rhombohedral magnesium molybdenum oxide (Mg₃MoO₆) (R3, rhombohedral), (11-20) surface plane by HSE06, as a correction to r²SCAN+rVV10 (remark: from the mean of two faces 0.3 eV apart; a learned potential puts a cut that couldn't be used 0.39 J/m² lower) → surface ionization energy I from DFT-HSE06 8.53 eV, depth of the HSE06 conduction band minimum below the vacuum level 4.67 eV
perovskite FeTiO3 (Pnma) by r²SCAN+U → mean atomic volume 10 Å3/atom [expt.: FeTiO3 (R-3): volume = 10.53 Å³/atom (diffraction)]
Ca2IrAuC (P4/mmm) by DFT (r2SCAN) → free-carrier plasma frequency 4.98 eV, square root of the mean-square Fermi velocity 8.07 ×10⁵ m/s, ρ0λ product 16.4 ×10⁻¹⁶ Ω m², minimum plasma frequency 2.63 eV, plasma frequency along the direction where it is highest 7.79 eV, resistivity scaling figure of merit ρλ for the best axis 6.84 ×10⁻¹⁶ Ω m²
rhombohedral HgZnTeS (R3m, rhombohedral), (11-26) surface plane by DFT (r2SCAN) (remark: perhaps lowered by a distortion) → surface energy γ 0.1 J m-2
trigonal SrZn₂As₂(0001)/cubic AlAs(111)B, fit 3 by r²SCAN+rVV10 with HSE06 band edges → hole barrier from SrZn₂As₂ into AlAs 0.683 eV, electron barrier from AlAs into SrZn₂As₂ -0.209 eV
orthorhombic TaV₃Mo₄ intermetallic (Pmmm, orthorhombic) by PET-OMat-S (machine-learned potential) → frequency of the lowest Γ-point optical mode (negative values denote imaginary frequencies) 91.43 cm⁻¹
tetragonal Fe₅Rh intermetallic (P4/mmm, tetragonal) by DFT (r2SCAN) → mean atomic volume 12 Å3/atom
orthorhombic La₃SiN₄F (Pnma, orthorhombic), (011) surface plane, F-terminated, with La beneath, from the bulk band edges by hybrid DFT (HSE06) → surface ionization potential (IP) 3.1 eV
TaTi4Al5 (P4/mmm) by SevenNet-0 (machine-learned potential) → mean atomic volume 16 Å3/atom
triclinic Ca₁₂Ti₁₁H₂O₃₃ (P1, triclinic) by r²SCAN+U → formation enthalpy -3.3 eV atom⁻¹
monoclinic TlTm(SO₄)₂ (C2/m, monoclinic) by r²SCAN shifted to the HSE06 gap → RI at 589 nm (vibration direction 7° from a) 1.64, RI at 589 nm (along b) 1.64, refractive index at 589 nm for light polarized nearly perpendicular to the ab plane 1.66
ScMnRu2C (P4/mmm) by DFT (r2SCAN) → mean atomic volume 13 Å3/atom
monoclinic yttrium phosphide (YP₇) (P2₁/c, monoclinic), holes by r²SCAN+SOC (remark: The undoped crystal's own electrons and holes change the coefficient by 10 μV/K or more up to 10¹⁸ per cm³ at 600 K and up to 10¹⁹ at 900 K, and the second set's often at heavier doping and lower temperature too. Those values, of which some even have their sign reversed, hang on the gap, and on giving electrons and holes the same relaxation time. r2SCAN usually makes a gap too narrow. HSE06 gives these bands a gap of 1.14 eV) → Seebeck coefficient S at T = 300 K and doping concentration 1e+18 cm⁻³ 582 uV/K, Seebeck coefficient S at T = 300 K and doping concentration 1e+19 cm⁻³ 385 uV/K, Seebeck coefficient S at T = 300 K and doping concentration 1e+20 cm⁻³ 195 uV/K, Seebeck coefficient S at T = 300 K and doping concentration 1e+21 cm⁻³ 49 uV/K
CaPt2GaGe (P4/nmm) by DFT (r2SCAN) → computed Eg^SOC 0.00 eV
Hf3SnO8 (P2), at 300 K by DFT (r2SCAN) → frequency below which phonons contribute 50% of κL 63 cm⁻¹, frequency below which phonons contribute 90% of κL 216 cm⁻¹
coesite (SiO2) (C2/c), Fe on Si's site, site 8f at 0.22 0.41 0.46 by r²SCAN with HSE06 band edges → number of unpaired electrons (q = +1) 3, number of unpaired electrons (q = 0) 4, number of unpaired electrons (q = -1) 5, number of unpaired electrons (q = -2) 4